Calculated properties

## tetragonal Pd2 Pt1 Sn1 [P4/mmm, tetragonal], -3% biaxial strain in the (001) plane
HISS results
volume: 15.4 Å³/atom

## hexagonal N3 Re4 Ti1 [P6₃/mmc, hexagonal]
r²SCAN results
volume: 10.9 Å³/atom

## Cu2TiTe3 [C2/m]
rev-vdW-DF2 results
volume: 23.2 Å³/atom
experiment: volume 22.98 Å³/atom (diffraction)

## tetragonal Ba1 La5 Te8 [I4̄, tetragonal]
r2SCAN+rVV10 results
volume: 33.2 Å³/atom

## orthorhombic Ba1 Ni1 O5 Yb2 [Immm, orthorhombic]
GGA-PBEsol results
remark: doubtful
volume: 12.7 Å³/atom
experiment: volume 13.11 Å³/atom (diffraction)

## rhombohedral Br3 Mn1 [R3̄, rhombohedral], no spin
optPBE-vdW results
volume: 25.9 Å³/atom

## Ga5Al2As5Sb2 [R3m], +4.5% uniaxial strain along [0001]
r²SCAN results
volume: 25.3 Å³/atom

## Ta6Al7 [R-3m]
GGA-PBEsol results
volume: 15.9 Å³/atom

## triclinic Br3 Cs1 P1 [P1̄, triclinic]
r2SCAN+rVV10 results
volume: 34.9 Å³/atom

## K2PrI5 [Pnma]
r2SCAN+rVV10 results
volume: 39.4 Å³/atom

## orthorhombic ordered Ba₀.₅Ca₁.₅Ge [Pmc2₁, orthorhombic]
r²SCAN results
volume: 30.8 Å³/atom

## tetragonal Be7 Cu16 Ge7 Pb1 Se32 Si1 [P4̄2m, tetragonal]
GGA-PBEsol results
volume: 20.4 Å³/atom

## orthorhombic S2 Sc2 Te1 [Immm, orthorhombic]
LDA results
volume: 23.3 Å³/atom

## rhombohedral Li1 Nb1 O6 Sc2 [R3, rhombohedral], +3% biaxial strain in the (0001) plane
PBEsol0+SOC results
volume: 11.7 Å³/atom

## Mg3Ir2Ga7 [C2/c]
r²SCAN results
volume: 17.5 Å³/atom

## SrCaVMoO6 [P21]
r²SCAN results
volume: 11.7 Å³/atom

## monoclinic K1 Na8 O3 S9 V3 [Cc, monoclinic]
GGA-PBEsol results
volume: 21.5 Å³/atom

## NaAgCaF4 [Imma]
r²SCAN results
volume: 15.8 Å³/atom

## tetragonal Ag1 Fe1 O2 [I4̄2d, tetragonal]
r2SCAN+rVV10 results
volume: 13.5 Å³/atom
experiment: Ag1 Fe1 O2 (R-3m): volume 12.39 Å³/atom (diffraction)

## La4PNS2 [P2/m]
r²SCAN results
volume: 24.4 Å³/atom

## MgHf2Au3 [P4/mmm]
HSE results
volume: 18.9 Å³/atom

## TaSeS [R3m]
r2SCAN+rVV10 results
volume: 20.9 Å³/atom

## tetragonal Cu3 Mg1 Zn2 [P4/mmm, tetragonal]
r²SCAN results
volume: 13.3 Å³/atom

## monoclinic Mo2 O13 P3 [C2/c, monoclinic]
r2SCAN+U results
volume: 15.7 Å³/atom

## Heusler Co₂FeGa
AM05 results
volume: 11.2 Å³/atom
experiment: volume 11.80 Å³/atom (diffraction)

## monoclinic F4 Mg1 Sr1 [P2₁, monoclinic]
revPBE results
volume: 14.5 Å³/atom
experiment: volume 13.31 Å³/atom (298 K, diffraction)

## tetragonal Ge4 Ir3 Nd2 Rh1 [P4̄m2, tetragonal], at 5 GPa
GGA-PBEsol results
volume: 17.5 Å³/atom

## monoclinic Ba3 Fe2 O21 Ta6 [C2/c, monoclinic]
r2SCAN+U results
volume: 13.5 Å³/atom

## ZrNiCuSi2 [I-4m2], +1.2% uniaxial strain along [100]
SOGGA results
volume: 13.7 Å³/atom

## tetragonal Co2 Ge2 U1 [I4/mmm, tetragonal]
rVV10 results
volume: 16.2 Å³/atom
experiment: volume 15.81 Å³/atom (diffraction)

## ZrCu2Pb [P63/mmc]
GGA-PBEsol results
volume: 17.2 Å³/atom

## orthorhombic Ca1 Ni1 Ru1 [Imma, orthorhombic]
r²SCAN results
volume: 16.5 Å³/atom